Computed values

We ran hybrid DFT (HSE06) on the lithium strontium sulfide Li2SrS2 (Pnma, orthorhombic) and found that its calculated band-gap energy is 3.90 eV.

When Ta4C3Si (Pmm2, orthorhombic) (fixed Mo4C3Si cell) is calculated with hybrid DFT (HSE06), the calculated band-gap energy is 0.00 eV.

We ran SG4 on CaIrPb2 intermetallic (Cmcm, orthorhombic) and found that its calculated band-gap energy is 0.00 eV.

We ran rev-vdW-DF2 on Ga3AlSe3S (P3m1, trigonal) and found that its calculated band-gap energy is 1.02 eV.

As measured, Cu2Nb8O21 (C2/m) has a band gap of 1.65 eV (powder, UV-vis diffuse reflectance). We ran DFT (r2SCAN) on the copper niobium oxide Cu2Nb8O21 (C2/m, monoclinic) and found that its calculated band-gap energy is 1.04 eV.

When Zn4SSeTe2 (R3m, rhombohedral) is calculated with LAK, the calculated band-gap energy is 1.14 eV.

We ran DFT (r2SCAN) on the lanthanum indium tungsten oxide LaInWO6 (P-31c, trigonal) and found that its calculated band-gap energy is 3.14 eV.

We ran hybrid DFT (HSE06) on the barium zirconium hydride Ba2ZrH8 (Pnma, orthorhombic) and found that its calculated band-gap energy is 3.84 eV.

We ran r2SCAN+U on the barium neptunium titanium oxide Ba2NpTiO6 (Fm-3m, cubic) and found that its calculated band-gap energy is 1.96 eV.

When the cesium calcium copper sulfide Cs2CaCu2S4 (C2/m, monoclinic) is calculated with r2SCAN+SOC, the calculated band-gap energy is 0.00 eV.

When MoVTe4 (P-6m2) is calculated with TASK (remark: doubtful: the gap is so narrow that the bands may be crossed or inverted), the calculated band-gap energy is 0.09 eV.

We ran hybrid DFT (HSE06) on LaPtInGa2 intermetallic (F222, orthorhombic) and found that its calculated band-gap energy is 0.00 eV.